At the r2SCAN+U level, BaCo4InO7 (P1) shows a specific isochoric heat capacity cv at T = 298 K of 0.438 kJ/(kg K).

At the r2SCAN meta-GGA level, NbZn5 (Cmmm) shows a real part of the dielectric function at 633 nm of 8.5 and an ε″(633 nm) of 21.

According to r2SCAN meta-GGA, Ca2InRhO6 (P21/c) has an absolute value of eQV_zz/h at the indium nucleus of 113 MHz, an In NQR frequency ν_NQR (highest line) of 17.9 MHz, a principal EFG component Vzz at the Rh site of 14.9 ×10²¹ V/m² and a quadrupole asymmetry parameter for rhodium of 0.33.

At the r2SCAN+rVV10 level, Ca5Sb3O (I4/mcm) shows a D(EF) with spin-orbit interaction of 0.32 per eV per atom.

At the r2SCAN meta-GGA level, CaRh4In8 (I4/mmm) shows a L* of 74, a CIELAB red-green coordinate a* of 4, a CIELAB b* of 7 and a colour coordinate C* (CIELAB) of 8.

At the r2SCAN meta-GGA level, K2AgAuO4 (Amm2) shows an E above hull of 12 meV per atom, an E_coh of 3.26 eV per atom, a density ρ of 4.92 g/cc and an E_form (SOC) of -0.854 eV per atom.

At the r2SCAN meta-GGA level, lead zirconate titanate 50/50 (P4mm) shows a calculated SOC-corrected minimum direct gap of 2.52 eV.

At the r2SCAN meta-GGA level, IrIn (C2/m) shows an ε2^inter(3 eV) of 10 and an ε2^inter(5 eV) of 8.4.

At the r2SCAN+rVV10 level, C10H16BrN2S4Sb (P-1) shows a number of electrons in occupied 2p states per N atom of 3.2, a DOS-weighted average of E − E_VBM over occupied N 2p states of -5.66 eV, a number of electrons in occupied 1s states per H atom of 0.7, a DOS-weighted average of E − E_VBM over occupied H 1s states of -5.38 eV, a number of electrons in occupied 5s states per Sb atom of 1.9 and a DOS-weighted average of E − E_VBM over occupied Sb 5s states of -7.50 eV.

According to r2SCAN+rVV10, C11H11NO3S (P-1) has an average electron effective mass of 8.10 mₑ.

At the r2SCAN meta-GGA level, PbGe2O6 (P-31m) shows a mean Bader effective charge QB of Pb of 2.26 e, a mean Bader effective charge QB of Ge of 2.56 e and a mean Bader effective charge QB of O of -1.23 e.

At the r2SCAN+rVV10 level, C7H8N2S (P2_1/c) shows an E above hull of 216 meV per atom, an E_coh of 4.75 eV per atom and a density ρ of 1.49 g/cc.

At the r2SCAN meta-GGA level, TaRuPt2 (P4/mmm) shows a quadrupole asymmetry parameter for tantalum of 0.00, a principal EFG component Vzz at the Ru site of -3.18 ×10²¹ V/m² and a quadrupole asymmetry parameter for ruthenium of 0.00.

According to r2SCAN+U+rVV10, cobalt(IV) oxide (C2/m) (at 600 K) has a size of cubic forces relative to harmonic forces in per cent for classical thermal motion of 17, a four-phonon scattering as a percentage of all scattering of heat-carrying phonons of 10 and a 100 × κC/(κP + κC) of 0.00.

At the r2SCAN meta-GGA level, La9Al3O2 (P-3m1) shows a Fermi-level density of states of 0.66 per eV per atom.

At the HSE06 hybrid DFT level, Tl4Ce3InS8 (R-3m) shows a calculated E_gap of 0.57 eV.

At the PBEsol with spin–orbit coupling level, LaAgSb2 (P4/nmm) shows an unscreened plasma energy ħω_pl of 4.0 eV, an RMS Fermi speed of 0.68 ×10⁶ m/s, an Allen–Dynes logarithmically averaged phonon energy of 11 meV, an Allen–Dynes root-mean-square phonon frequency ω2 of 13 meV, an electron-phonon coupling constant λ times mean square phonon energy of 51 meV² and a λ-weighted median phonon energy of 12 meV. When LaAgSb2 (P4/nmm) is measured, the plasma energy is 5.01 eV (single crystal, in the basal plane, 295 K, reflectivity).

At the r2SCAN meta-GGA level, the (11-20) surface of In3Al2N2P3 (R3m) (5.7 Å film) shows a surface electron affinity of 4.47 eV.

According to r2SCAN meta-GGA, TiAuIn (F-43m) (remark: signs depend on the cell's orientation) has a linear electro-optic coefficient r41 of -0.68 pm/V.

At the DFT (PBEsol) level, the (001) surface of SrPdIn (Pnma) (16.9 Å film) shows an electron work function of 2.68 eV.

At the r2SCAN meta-GGA level, Ca2Pd3CuAs4 (P-4m2) shows an average Bader volume of Ca of 14.1 Å³, an average Bader volume of Pd of 20.2 Å³, an average Bader volume of Cu of 14.6 Å³ and an average Bader volume of As of 21.2 Å³.

According to rVV10, In3GaSe4 (R3m) (+1.5% biaxial strain in the (0001) plane) (remark: without LO-TO splitting) has a highest-frequency Γ mode without LO–TO splitting of 235 cm⁻¹.

At the r2SCAN meta-GGA level, Fe2C (P-31m) shows a plasma frequency of 3.48 eV, a Fermi velocity vF (rms) of 2.83 ×10⁵ m/s, an interconnect figure of merit ρλ of 12.5 ×10⁻¹⁶ Ω m², a minimum plasma energy ħω_p of 3.31 eV, a plasma frequency along the direction where it is highest of 3.81 eV and a ρλ product along the best axis of 10.5 ×10⁻¹⁶ Ω m².

At the r2SCAN meta-GGA level, PdPt5Ag2 (I4/mmm) shows a bulk modulus K of 200 GPa.